First-principles data

r2SCAN+rVV10, from the optical spectrum run on SrMgZnTe (space group F-43m) finished: intraband plasma frequency = 3.86 eV
DFT-PBEsol run on rock salt MgS (space group Fm-3m, #225) finished: refractive index difference ne − no = 0.000
r2SCAN+D3(BJ) run on MgGeN2 (space group P3m1, #156), +1.5% biaxial strain in the (0001) plane finished: cell volume per atom = 12 Å³/atom
r2SCAN+rVV10 run on SrBa2Br6 (space group Immm, #71) finished: cell volume per atom = 36 Å³/atom
DFT-r2SCAN run on Pd3Nb2S8 (space group Pbam, #55) finished: cell volume per atom = 21 Å³/atom
PET-OMAD-S (machine-learned potential) run on InBr (space group Cmcm, #63) finished: cell volume per atom = 30 Å³/atom [experimental value: volume 32.67 Å³/atom (diffraction)]
DFT-r2SCAN run on WFeB2 (space group Pnma) finished: maximum magnetic moment on an individual atom = 1.85 Bohr magnetons, Js = 0.00 T, absolute DOS spin polarization at EF = 0.0 %, energy of the lowest non-ferromagnetic order relative to the ferromagnetic state = -22 meV per magnetic atom
r2SCAN+U+rVV10 run on MoAgCs2Cl6 (space group R3, #146) finished: density ρ = 3.99 g/cm^3, E_compound − E_competing phases = 26 meV per atom
Boltzmann equation in PET-MAD, on a structure that the potential relaxed and DFT didn't run on ZnSnN2 (space group I-42d), temperature: 300 finished: mean lattice thermal conductivity κL at 300 K (BTE, machine learning potential) = 47.21 W/m-K, BTE-calculated κ_latt in the direction of easiest heat flow at 300 K (ML interatomic potential) = 48.71 W/m-K, phonon thermal conductivity κph in the direction where it is lowest, from the Boltzmann equation with an ML potential at 300 K = 46.45 W/m-K, ratio of κL along the most conductive direction to that along the least conductive at 300 K (Boltzmann transport, ML interatomic potential) = 1.05, direction-averaged LTC in the isotopically pure limit at 300 K (MLP-based phonon BTE) = 54.66 W/m-K, MLIP-BTE average phonon linewidth normalized by frequency at 300 K = 0.4 %
MACE-MPA-0 (machine-learned potential) run on sigma-phase AlTa2, +1% uniaxial strain along [110] finished: ΔE vs. the undeformed cell = 1.164 meV per atom, axial stress under uniaxial loading (tensile positive) = 2.181 GPa
DFT-PBE run on alpha-LiAlO2 (space group R-3m) finished: lowest Γ-point phonon frequency excluding acoustic modes (imaginary reported as negative) = 242.9 1/cm
PBEsol+DMFT at 600 K with a fixed double counting, paramagnetic run on Fe2V (space group I4/mmm, #139), double counting: fixed, kelvin: 600 finished: calculated paramagnetic-phase band gap from dynamical mean-field theory = 0.0 eV, mass renormalisation factor within DMFT = 3.4, DMFT-calculated electronic heat capacity coefficient per f.u. = 107.5 mJ/(mol K²), largest dynamically screened local magnetic moment along a single axis in the paramagnetic phase (DMFT) = 1.4 Bohr magnetons, max. local √⟨m_z²⟩ (DMFT) = 2.14 Bohr magnetons
DFT-r2SCAN run on TbTl (space group P4/mmm) finished: density ρ = 11.24 g/cm^3, E_compound − E_competing phases = 13 meV per atom, electronic DOS g(EF) = 0.52 per eV per atom
r2SCAN+rVV10 run on CuBi2RbTe2Se2 (space group Cmcm, #63) finished: shear modulus G = 17 GPa, Young's modulus (Y) = 44 GPa
r2SCAN+D4 run on ZrCdBr6 (space group P-31c, #163) finished: formation energy from the elements = -1.4 eV atom⁻¹
DFT-PBEsol run on La3PbTe4 (space group Pm-3m) (remark: doubtful) finished: formation energy referenced to the Fm-3m phases of LaTe and PbTe = 35.02 meV per atom
DFT-PBEsol run on B2 CsCl, at 2 GPa finished: static k value = 7 [experimental value: CsCl (Pm-3m) at ambient pressure: static permittivity 7.2 (infrared reflectivity oscillator fit)]
HSEsol run on VMoP2I2 (space group P-6m2, #187) finished: maximum atom-resolved spin moment = 1.735 Bohr magnetons
r2SCAN+D4 run on P6S3 (space group C2/c, #15) finished: cell volume per atom = 25 Å³/atom
Boltzmann equation in PET-MAD (on a structure that the potential relaxed and DFT didn't) run on RuTiTe (space group F-43m, #216), temperature: 300 finished: phonon mean-free-path at a normalised accumulated thermal conductivity of 0.5 at 300 K (Peierls–Boltzmann equation, ML interatomic potential) = 63.2 nm
DFT-r2SCAN run on Ga2Cu2Te3S (space group C2, #5) finished: density ρ = 5.68 g/cm^3, E_compound − E_competing phases = 30 meV per atom, cohesive energy per atom = 3.31 eV atom⁻¹
DFT-PBEsol run on RhCu (space group P-3m1, #164), on the lattice of RuRh finished: intrinsic resistivity at 300 K = 13 μΩ-cm
DFT-r2SCAN run on AlCo2Th2 (space group C2/c, #15) finished: density ρ = 10.40 g/cm^3, E_compound − E_competing phases = 59 meV per atom, cohesive energy per atom = 5.25 eV atom⁻¹, electronic DOS g(EF) = 0.83 per eV per atom
r2SCAN+rVV10 run on Ga3AlN4 (space group Cm) finished: calculated Eg^dir = 3.023 eV [experimental value: Ga3AlN4 (alloy, P63mc): band gap 3.95 eV (film, 106 nm, 300 K, spectroscopic ellipsometry)]
r2SCAN+rVV10 run on alpha-GeSe (space group Pnma) finished: formation energy from the elements = -0.2 eV atom⁻¹ [experimental value: formation enthalpy -50.3 kJ/mol (298.15 K, fluorine combustion calorimetry)]
DFT-r2SCAN run on SnCaP2Se6 (space group P-1, #2) finished: density ρ = 4.49 g/cm^3, cohesive energy per atom = 3.39 eV atom⁻¹
DFT-r2SCAN run on Fe6RuBe2 (space group R-3) finished: maximum magnetic moment on an individual atom = 2.58 Bohr magnetons, Js = 1.75 T, absolute DOS spin polarization at EF = 15 %, energy of the lowest non-ferromagnetic order relative to the ferromagnetic state = 69.4 meV per magnetic atom
r2SCAN+rVV10 run on Cd(OH)2·2H2O (space group C2/m, #12) finished: E_compound − E_competing phases = 6 meV per atom
DFT (LDA) run on Ti2B2C (space group R-3m) finished: formation energy from the elements = -1.1 eV atom⁻¹
DFT-r2SCAN run on Ge5P4 (space group C2/m) finished: formation energy from the elements = 0.0 eV atom⁻¹
DFT-r2SCAN run on thortveitite-type Cd2As2O7 finished: cell volume per atom = 14 Å³/atom [experimental value: volume 13.55 Å³/atom (293 K, diffraction)]
DD-r2SCANH with spin-orbit coupling run on CuC4N3 (space group Ima2) finished: offset of the lowest direct gap above the band gap computed with DD-r²SCANH = 0.06 eV